First-principles data

orthorhombic TaMoB₂ in Amm2, No. 38 | r²SCAN | shear modulus: 210 GPa | Young's modulus: 514 GPa
Rb2CdP2Se6 in P21/c | r2SCAN+rVV10 | shear modulus: 9.8 GPa | Young's modulus: 25.4 GPa | Poisson ratio: 0.29 | density: 4.26 g/cm³ | hydrostatic bulk modulus: 19.3 GPa | universal anisotropy index: 1.9; vs measured: density 4.18 g/cm³ (monoclinic, calculated from X-ray cell)
orthorhombic SrCa₇Co₆Fe₂O₂₄ in Amm2, No. 38 | r2SCAN+U | states at the Fermi level per eV per atom of its element (Sr 4d): 0.004 | states at the Fermi level per eV per atom of its element (Ca 3d): 0.005 | states at the Fermi level per eV per atom of its element (Co 3d): 0.13 | states at the Fermi level per eV per atom of its element (Fe 3d): 0.077 | states at the Fermi level per eV per atom of its element (O 2p): 0.11
GaS in P-6m2 | r2SCAN+rVV10 | formation energy: -0.77 eV per atom; vs measured: GaS (P63/mmc): formation enthalpy -209.2 kJ/mol, or -1.0841 eV/atom (298 K)
tetragonal CuAgZn in P4/nmm, No. 129 | r²SCAN | resistivity times mean free path along worst axis: 11.1 ×10⁻¹⁶ Ω m²
monoclinic Cs₂CO₃ in P2₁/c, No. 14 | optB86b-vdW | calculated band gap: 3.55 eV
hexagonal SrIn₂P₂ in P6₃/mmc, No. 194 | r²SCAN | volume: 26.4 Å³ per atom; vs measured: volume 25.86 Å³/atom (90 K, diffraction)
tetragonal CoNi₄Al₅ in P4/mmm, No. 123 | EAM (force field) | lowest optical phonon at the zone centre (negative if imaginary): 77.16 cm⁻¹
KCu4AsS4 in P21, Se on As's site | HSE | transition level above valence band (+1/-1): 0.77 eV | transition level below conduction band (+1/-1): 1.47 eV | transition level above valence band (-1/-3): 1.87 eV | transition level below conduction band (-1/-3): 0.37 eV
α-VIr, -1% [100] uniaxial strain | HSE | lowest optical phonon at the zone centre (negative if imaginary): 129.9 cm⁻¹
YV2Ir2 in I4/mmm | r²SCAN | magnetic moment: 0.00 μB per atom
orthorhombic SrIrAs₂ in Cmcm, No. 63 | r²SCAN | calculated band gap with spin-orbit coupling: 0.00 eV